Simulation summary

| compound | symmetry | system | experimental value | functional | result |
|---|---|---|---|---|---|
| LaYNi4Ga2 | P-6m2 | +2.4% biaxial strain in the (0001) plane | - | r2SCAN | length of lattice vector a 4.238 Å; lattice parameter c 9.083 Å; theoretical density 7.076 g/cc; avg. NN distance rNN 2.544 Å; shortest La–neighbor distance in the first coordination shell 2.793 Å; d_max from La to its first coordination shell 3.426 Å |
| trigonal In2Pb2S3Po2 | P-3m1 | +2.4% biaxial strain parallel to (0001) | - | r2SCAN+rVV10 | length of lattice vector a 4.293 Å; lattice parameter c 16.34 Å; theoretical density 7.377 g/cc; avg. NN distance rNN 2.957 Å; shortest Po–neighbor distance in the first coordination shell 2.930 Å; d_max from Po to its first coordination shell 2.930 Å |
| Tl3SCl | C2/m | - | - | r2SCAN+rVV10 | length of lattice vector a 12.26 Å; length of lattice vector b 4.056 Å; lattice parameter c 12.12 Å |
| trigonal Ga6N2P3As | P3m1 | - | - | r2SCAN | length of lattice vector a 3.674 Å; lattice parameter c 18.00 Å; theoretical density 4.846 g/cc; avg. NN distance rNN 2.175 Å |
| tetragonal Pd2Rh2SbAs | P4mm | uniaxially strained by +2% along [110] | - | r2SCAN | length of lattice vector a 3.977 Å; lattice parameter c 6.348 Å; theoretical density 10.18 g/cc; avg. NN distance rNN 2.476 Å; shortest Pd–neighbor distance in the first coordination shell 2.453 Å; d_max from Pd to its first coordination shell 2.931 Å |
| A15 Cr3Si | - | - | a = 4.56 Å (cubic) | AM05 | length of lattice vector a 4.461 Å |
| monoclinic Ga4Pt4La3 | C2/m | Ni dopant on a Pt site (NiPt) (6-fold site), 1 in every 12 substituted | - | r2SCAN | length of lattice vector a 8.469 Å; length of lattice vector b 14.43 Å; lattice parameter c 4.210 Å; average distance from the impurity site to the 6 nearest atoms 2.553 Å; volume change per atom -0.839 % |
| C15 Ir2Y | Fd-3m | - | a = 7.524 Å (diffraction) | rVV10 | length of lattice vector a 7.652 Å |